| formula | symmetry | system | theory | remark | result | experiment |
|---|---|---|---|---|---|---|
| Sm$_2$Pt$_2$Cd | P4/mbm, #127 | - | PBE | 4f moments left out | magnetic moment 0.00 Bohr magnetons per atom | - |
| Tl$_2$Cd$_3$Te$_4$ | P4$_2$/nnm, #134 | - | r2SCAN+rVV10 | - | D$_{calc}$ 7.02 g/cc; signed distance to the hull of all other phases (positive above) 71 meV atom⁻¹; cohesive energy 2.46 eV per atom | - |
| Cs$_2$PdF$_4$ | I4/mmm, #139 | interstitial hydrogen | the study of a defect (r2SCAN+rVV10, against HSE06's band edges) | - | formation energy of the defect with the Fermi level at mid-gap, under growth conditions that favour it 2.09 eV | - |
| TlSnTe$_2$F$_2$ | P4mm, #99 | - | a learned potential, on a structure that the potential relaxed and DFT didn't | - | mean atomic volume of the structure optimised with a machine-learned potential and not with DFT 25.97 Å³/atom; MLIP formation energy (MLIP-relaxed structure, no DFT relaxation) -1.128 eV per atom; ΔE$_{MLIP}$ vs. competing phases (MLIP-relaxed, not DFT-relaxed) 155 meV atom⁻¹ | - |
| IrCu | P4/mmm, #123 | - | PBEsol | - | electronic DOS in a window of about ±0.2 eV centered on the Fermi energy 1.498 states/eV per atom; average v$_F$ 3.499 10⁵ m/s; Voigt–Reuss–Hill shear modulus 84.65 GPa; Young's modulus (Voigt–Reuss–Hill average) 229.2 GPa; second-order elastic constant C$_{11}$ 404.6 GPa; second-order elastic constant C$_{12}$ 205.8 GPa | - |
| rhombohedral barium bismuthate | - | - | r²SCAN | - | electron effective mass m* 0.26 m0 | - |
| Zr2Ag | I4/mmm | +1.5% biaxial strain in the (001) plane | r²SCAN | - | lowest zone-centre optic mode frequency (negative when imaginary) 115.4 1/cm; phonon-limited basal-plane resistivity at room temperature 27.17 uOhm cm; phonon resistivity ρ$_{ph}$ parallel to c at room temperature 24.80 uOhm cm; electron-phonon coupling strength λ 0.306; electron mean free path at room temperature 8.222 nm | - |
| wurtzite beryllium sulphide | - | - | HSE06 | - | atomic volume 14.3 Å³/atom | - |
| Zn$_3$SeS$_2$ | Cmc2$_1$, #36 | - | HSE06 | - | formation energy per atom -0.93 eV per atom | - |
| rhombohedral cesium germanium triiodide | - | - | r2SCAN+rVV10, for one domain at 0 K | - | abs(d$_{33}$) 31.4 pC/N | - |
| 1T-tin(IV) sulfide | - | -0.75% strain applied along the [1$\bar{1}$00] axis | PBE+D3(BJ) | - | strain averaged over the two transverse directions 0.225 % | - |
| KCuTe | P6$_3$/mmc, #194 | - | r²SCAN | - | D$_{calc}$ 4.45 g/cc; signed distance to the hull of all other phases (positive above) -4 meV atom⁻¹; cohesive energy 3.04 eV per atom | - |
| cubic perovskite CaCoH$_3$ | - | transition: Néel | r2SCAN linear response, Monte Carlo | - | linear-response Néel temperature T$_N$ 470 K | - |
| HfTiO4 | I41md | - | PBE0 | - | calculated E$_{gap}$ 4.57 eV | HfTiO4 (orthorhombic, Pbcn): optical gap 3.42 eV (film, as deposited, indirect allowed transition, XPS Hf:Ti 0.48:0.52, optical absorption) |
| MgZnSe$_2$ | P3m1, #156 | (0001) biaxial strain, ε = -0.5% | revTPSS | - | calculated E$_{gap}$ 1.89 eV | - |
| SrPd$_2$As$_2$ | Fmmm, #69 | - | PBEsol | - | K$_0$ 93 GPa | - |
| LaNCl | C2/m, #12 | - | r2SCAN+rVV10 | - | K$_0$ 37 GPa | - |
| rutile ZnF2 | P42/mnm | at 6 GPa | AM05 | - | atomic volume 11.2 Å³/atom | ZnF2 (P42/mnm) at ambient pressure: volume 11.55 Å³/atom (diffraction) |
| BaCu$_2$TiS$_4$ | P2, #3 | - | HSE06 | - | calculated minimum direct band gap 2.67 eV | - |
| BaAg2SnTe4 | Cmm2 | at 4 GPa | HSEsol | doubtful: the step to a band edge, which was taken from another method's bands, may not hold here | calculated direct band gap 0.576 eV | - |
| lithium zinc phosphide (LiZnP) | F$\bar{4}$3m, #216 | external pressure of 8 GPa | r²SCAN | - | calculated direct band gap 2.735 eV | - |
| NaScTiF6 | P-31c | - | r²SCAN | - | D$_{calc}$ 3.11 g/cc; signed distance to the hull of all other phases (positive above) 79 meV atom⁻¹; cohesive energy 5.26 eV per atom | - |
| CaPtP | P63/mmc | - | anisotropic Eliashberg theory in PBEsol | - | T$_c$ obtained by solving the anisotropic Eliashberg equations 2.9 K | - |
| copper hydroxide fluoride (Cu(OH)F) | P2$_1$/c, #14 | - | r2SCAN+rVV10 | - | D$_{calc}$ 4.29 g/cc; signed distance to the hull of all other phases (positive above) -13 meV atom⁻¹; cohesive energy 3.88 eV per atom | - |
| calcium aluminum pentahydride (CaAlH$_5$) | C2/c, #15 | - | PBE | - | magnetic moment 0.00 Bohr magnetons per atom | - |
| TlCuI2 | I4/mcm | - | r2SCAN+rVV10 | - | D$_{calc}$ 7.08 g/cc; signed distance to the hull of all other phases (positive above) 38 meV atom⁻¹; cohesive energy 2.78 eV per atom | - |
| Zn$_8$S$_7$Se | P3m1, #156 | substitutional lithium on the zinc site (site 4 of 8), x_Li = 4.17% | PBE | - | lattice parameter along the a axis 3.869 Å; cell length c 25.44 Å; ⟨d⟩ from the doped site to its 4 NNs 2.409 Å; relative change in volume per atom -0.067 % | - |
| KV(SO$_4$)$_2$ | C2/m, #12 | - | r2SCAN+U | the magnetic order is undecided | magnetic moment 0.00 Bohr magnetons per atom | - |
| cesium molybdenyl iodate (CsMoO$_3$(IO$_3$)) | Pna2$_1$, #33 | - | HSE06 | - | calculated E$_{gap}$ 3.80 eV | band gap 3.1 eV (approximate) |
| zinc-blende GaP | F-43m | - | HSE06@PBE | - | calculated E$_{gap}$ 2.22 eV | band gap 2.26 eV (approximate) |
| BaTiO3 | I4cm | - | HSE06 | - | calculated E$_{gap}$ 3.49 eV | BaTiO3 (tetragonal, P4mm): band gap 3.3 eV |
| hcp cadmium metal | P6$_3$/mmc, #194 | +1.6% strain applied along the [0001] axis | PBEsol | - | ρ(300 K) 13.1 uOhm cm | unstrained Cd (P63/mmc): resistivity 7.27 μΩ cm (295 K, ideal, residual resistivity subtracted) |